First-principles data

1T-PdSe2 (P-3m1), +0.75% shear strain between [0001] and [1-100] by HSE06 hybrid DFT → frequency of the lowest Γ-point optical mode (negative values denote imaginary frequencies) 146.3 1/cm
BaHfN2 (I-42d) by SevenNet-0+D3(BJ) (machine-learned potential) → frequency of the lowest Γ-point optical mode (negative values denote imaginary frequencies) 79.02 1/cm
4H-carborundum, oxygen–oxygen complex ($\mathrm{O_{C}}$–$\mathrm{O_{C}}$) by HSE06 hybrid DFT (remark: O_C–O_C(+4) may not be converged) → net spin magnetic moment m$_s$ at defect charge +4 0 μB
Cmcm ZrSi2(021) on Ia-3 La2O3(110) by r2SCAN+rVV10 (remark: this method failed a lab check: work of separation) → work of separation W$_{sep}$ 1.19 J/m²
Ca$_2$Pt$_2$Ag (Immm) by r2SCAN meta-GGA → average QTAIM atomic volume of Ca 13.7 Å3, average QTAIM atomic volume of Pt 28.5 Å3, average QTAIM atomic volume of Ag 23.5 Å3
TiNbGa2As2 (P4mm) by GGA-PBEsol → frequency of the lowest Γ-point optical mode (negative values denote imaginary frequencies) 86.64 1/cm
langbeinite-type Cs$_2$Mg$_2$W$_3$O$_{12}$ by a hybrid's calculation of manganese's light (HSE06 ΔSCF on r2SCAN+U's structure, scaled to measurement) → E$_{em}$(Mn²⁺) 1.875 eV
Fr$_2$NaAlF$_6$ (R-3m) by r2SCAN shifted to the HSE06 gap with spin–orbit coupling → long-wavelength limit of the optical refractive index n$_∞$ 1.52, ion-clamped dielectric constant 2.32, optical constant n at 589 nm 1.53, long-wavelength birefringence 0.001, birefringence at a wavelength of 589 nm 0.001, constringence 87